Task: estimate the PBE result for the (100) surface of Cu2Zn (C2/m) (11.8 Å film).
Answer: work function 4.27 eV

Q: What does PBEsol give for TiSiC₂ (R3m) (-0.75% (0001) biaxial strain)?
A: The volume is 11.5 Å³/atom.

Q: What does PBEsol give for C15 W₂Hf (uniaxial strain ε = -1% along [111])?
A: The resistivity from phonons at 300 K (in the basal plane) is 10.91 μΩ cm, the resistivity from phonons at 300 K (along c) is 10.80 μΩ cm, the electron-phonon coupling constant λ is 0.212 and the electrons' mean free path at 300 K is 15.21 nm.

Q: What does LDA give for an atomically thin sheet of 1T-titanium diselenide (4L)?
A: The cleavage energy is 0.33 J/m2.

Q: What does r²SCAN give for VScC₂ (R-3m)?
A: The calculated band gap is 0.00 eV.

Task: estimate the PBEsol result for MgCd2Te3 (I-4m2).
Answer: volume 33.9 Å³/atom

Q: What does HSE06 give for LiOH·H₂O (C2/m)?
A: The calculated least direct gap is 6.97 eV.

Task: estimate the r²SCAN result for AlCuAgTi (P4mm).
Answer: phonon-limited resistivity at 300 K 17.0 μΩ cm

Task: estimate the PBEsol result for β-brass (ZnCu) (Pm-3m).
Answer: volume 12.3 Å³/atom
Experimentally, it has a volume of 12.77 Å³/atom (diffraction).

Q: What does r2SCAN+rVV10 give for CsBrF (I4/mmm)?
A: The highest vibration at Γ, without the longitudinal shift is 279 cm⁻¹, the strongest Raman line between 120 and 400 cm⁻¹ is 236 cm⁻¹, the scattering efficiency of the strongest Raman line between 120 and 400 cm⁻¹ is 815.3 10⁻⁹ per cm and steradian, the scattering efficiency of all the Raman lines between 120 and 400 cm⁻¹, longitudinal ones aside is 988.1 10⁻⁹ per cm and steradian and the share of the strongest Raman line between 120 and 400 cm⁻¹ in the spectrum's area is 68 %.

Q: What does r2SCAN+rVV10 give for In₂Hg₃Te₅Br₂ (Amm2)?
A: The volume is 34.6 Å³/atom.

Task: estimate the r2SCAN+rVV10 result for NaAsS₂ (C2/c).
Answer: net magnetic moment 0.00 μB/atom

Task: estimate the r²SCAN result for Al₉Au₃Zr₄ (R32).
Answer: volume 17.3 Å³/atom

Q: What does r²SCAN give for RuCoLa₂O₆ (P2₁/c)?
A: The net magnetic moment is 0.00 μB/atom.

Task: estimate the PBE result for LiCu2Al (Fm-3m).
Answer: volume 12.8 Å³/atom

Q: What does r2SCAN+rVV10 give for Be₂Cs₂O₃ (P2₁/c)?
A: The net magnetic moment is 0.00 μB/atom.

Q: What does HSE06 with spin-orbit coupling give for Cs2K3AgAs2 (C2221)?
A: The excess of the least direct gap over the band gap by HSE06 with spin-orbit coupling is 0.10 eV and the narrowing of HSE06's band gap by spin-orbit coupling is 0.01 eV.

Task: estimate the derived from perturbation theory for the dielectric response (r2SCAN) result for SbBO₃ (Pc).
Answer: birefringence within the layers 0.092

Q: What does PBEsol, from the Fermi surface give for Ta₃ScC₄ (Pm-3m)?
A: The mean plasma frequency is 6.21 eV.

Q: What does SCAN give for zinc-blende magnesium selenide (F-43m)?
A: The calculated band gap is 3.34 eV.
In experiments on it, the band gap is 4.05 eV (zinc blende, 300 K).

Task: estimate the PBEsol result for NaCl-type scandium monosulfide (+2% (111) biaxial strain).
Answer: resistivity times mean free path, ρλ (in the basal plane) 8.882 10⁻¹⁶ Ω m², resistivity times mean free path, ρλ (along c) 8.768 10⁻¹⁶ Ω m², energy relative to the unstrained cell 6.705 meV/atom and mean in-plane stress, positive in tension 2.985 GPa

Q: What does PBEsol give for NbTa (Pm-3m) (on the lattice of NbW)?
A: The mean distance to the nearest neighbour is 2.777 Å and the mean distance from the Ta site to its 8 nearest neighbours is 2.777 Å.

Q: What does r2SCAN+U give for UV2O6 (P-31m)?
A: The formation energy is -2.83 eV/atom.

Task: estimate the r2SCAN+rVV10 result for NH₄FeS₂ (C2/m).
Answer: largest atomic moment 3.22 μB, magnetisation 0.00 T and lead of parallel spins over the best other order -562 meV per magnetic atom